HgPbBr4 (space group C2/m) by r2SCAN + spin-orbit coupling -> valence spin splitting 0.00 meV, valence spin splitting coefficient α 0.00 eV Å, conduction spin splitting 0.00 meV, conduction spin splitting coefficient α 0.00 eV Å
ordered Cd0.6Zn0.4S0.2Te0.8 (space group Cm), -2.4% biaxial strain in the (010) plane by r2SCAN -> lowest optical phonon at the zone centre (negative if imaginary) 30.99 cm⁻¹
interface between rhodium(001) and corundum-structured alumina(0001) by r2SCAN+rVV10 with HSE06 band edges -> electron barrier 5.48 eV
C2H10Cl4CuN2 (space group P21/c) by HSE06 -> calculated band gap 2.74 eV
Pt3Si(110)/hexagonal molybdenum ditelluride (0001) interface by r2SCAN+rVV10 (remark: this method failed a lab check: work of separation) -> work of separation 1.05 J/m²
HgCu2SiSe4 (space group I-42m) by r2SCAN -> mean phonon frequency 157 cm-1, Debye temperature of the mean phonon frequency 302 K, widest phonon gap 155 cm-1, zero point energy 29.3 meV/atom, isochoric specific heat at 298 K 0.279 J/(g K)
SmAsS (space group Pnma) by r2SCAN -> mean Bader basin volume (Sm) 17.2 Å³, mean Bader basin volume (As) 23.2 Å³, mean Bader basin volume (S) 25.3 Å³
Au3K3Sb2 (space group R-3m), interstitial hydrogen (H_i) by r2SCAN+rVV10 with HSE06 band edges -> zero phonon line (hole capture at charge 0) 1.03 eV, relaxation energy (hole capture at charge 0) 0.42 eV, emission peak if radiative (hole capture at charge 0) 0.61 eV, emission width at 300 K (hole capture at charge 0) 0.39 eV
PtCrHf2 (space group P4/mmm) by r2SCAN (remark: metallic, and in good metals electrons carry most of the heat) -> bulk over shear modulus 2.45, longitudinal sound speed 4.16 km/s, transverse sound speed 2.14 km/s, mean sound speed 2.40 km/s, Debye temperature 276 K, minimum lattice thermal conductivity 0.70 W/(m K)
MgO (space group P6_3/mmc) by r2SCAN (remark: without LO-TO splitting) -> highest zone-center phonon frequency 719 cm-1; vs experimental value: MgO (rocksalt, Fm-3m): highest zone-centre phonon = 396 cm⁻¹ (single crystal, 300 K, infrared spectroscopic ellipsometry)
ZrSi2O6 (space group C2/c), zirconium interstitial (Zr_i), in the growth that favours it most by r2SCAN with HSE06 band edges -> formation energy with Fermi level at valence band top (charge -2) 17.41 eV
PbBi2Te4 on PtO2 by r2SCAN+rVV10 with HSE06 band edges -> electron barrier from the lower sheet into the upper -0.461 eV
HoB2C2 (space group P4/mbm) by r2SCAN -> resistivity rise at 300 K 0.47 % per K, resistivity at 77 K 1.4 μΩ cm, resistivity of 8nm wire along best of three axes at 300 K 34 μΩ cm, current weighted mean free path at 300 K 9.9 nm, Drude lifetime at 300 K 10 fs, electronic thermal conductivity by Wiedemann Franz at 300 K 43 W/(m K)
Sn4In4Mg3 (space group C2/m) by r2SCAN -> electrons per atom (filled shells, Sn 5p) 2.9, band centre from the Fermi level (filled shells, Sn 5p) -2.84 eV
Bi2Ba (space group Fd-3m) by MACE-MPA-0 (machine-learned potential) -> bulk modulus 34 GPa
BiScSnO5 (space group P21/c) by r2SCAN+rVV10 -> formation energy -2.39 eV/atom
Y5AuGa2 (space group I4/mcm) by r2SCAN -> formation energy -0.64 eV/atom
AmRa2K3O6 (space group C2/m) by r2SCAN -> mean electron effective mass 4.50 m_e
MgNa3Cs3Br8 (space group R-3m) by r2SCAN+rVV10 -> energy above hull 73 meV/atom, cohesive energy 3.13 eV/atom, density 3.56 g/cm³
VS2 (space group Pa-3) by PBEsol+SOC -> net magnetic moment 1.00 μB/atom
Ir2La (space group Fd-3m), (100) facet, top layer half a layer of Ir, then La by r2SCAN -> work function 3.47 eV
BaSeO3 (space group Pnma) by r2SCAN -> static dielectric constant 9.2
V4CdO9 (space group P4/n), temperature: 300 by Boltzmann equation in r2SCAN+U (remark: without scattering by spins) -> mean lattice thermal conductivity at 300 K by the Boltzmann equation in r2SCAN+U 4.69 W/(m K), lattice thermal conductivity in r2SCAN+U at 300 K in the worst direction 3.10 W/(m K), ratio of the lattice thermal conductivity in r2SCAN+U at 300 K in the best direction to that in the worst 1.8
ZrPt12In3 (space group P4/mmm) by r2SCAN -> nearest neighbours (Pt–In) 2.82 Å, nearest neighbours (Pt–Pt) 2.82 Å, nearest neighbours (Zr–Pt) 2.82 Å
CuMn3Ni4 (space group Fmm2) by PBEsol+DMFT -> largest lasting moment of a d shell in the paramagnet 3.503 μB, largest instantaneous moment of a d shell 3.667 μB
Cr4AlLiS8 (space group F-43m) by r2SCAN -> formation energy -1.18 eV/atom
half-Heusler SnCoTa, gallium replacing tin (Ga_Sn), in the growth that favours it most by r2SCAN with HSE06 band edges -> formation energy with Fermi level in mid gap 0.65 eV
Nb7Ta2 (space group C2/m) by PET-MAD-S 1.6 (machine-learned potential) -> lowest optical phonon at the zone centre (negative if imaginary) 73.23 cm⁻¹
NiBi2TeO8 (space group Cmmm) by r2SCAN+U -> net magnetic moment 0.00 μB/atom
ordered Hf0.5Zr0.5O2 (space group Pc), complex of strontium replacing hafnium and fluorine replacing oxygen (Sr_Hf–F_O), an ordered alloy by HSE06 -> net spin moment (charge -1) 0 μB, net spin moment (charge -3) 0 μB
wolframite-type NbScO4 (space group P2/c), chlorine replacing oxygen (Cl_O), site 4g at 0.24 0.11 0.59 by HSE06 (remark: further charges may be stable) -> zero phonon line (hole capture at charge 0) 4.11 eV, relaxation energy (hole capture at charge 0) 0.97 eV, mean phonon energy (hole capture at charge 0) 79 meV, lower bound on the Huang Rhys factor (hole capture at charge 0) 12.3, classical barrier to nonradiative capture (hole capture at charge 0) 2.54 eV, emission peak if radiative (hole capture at charge 0) 3.14 eV
SiO2 (space group R-3) by HSE06 -> calculated band gap 7.44 eV; vs experimental value: SiO2 (amorphous, fused silica): band gap = 9.0 eV (298 K)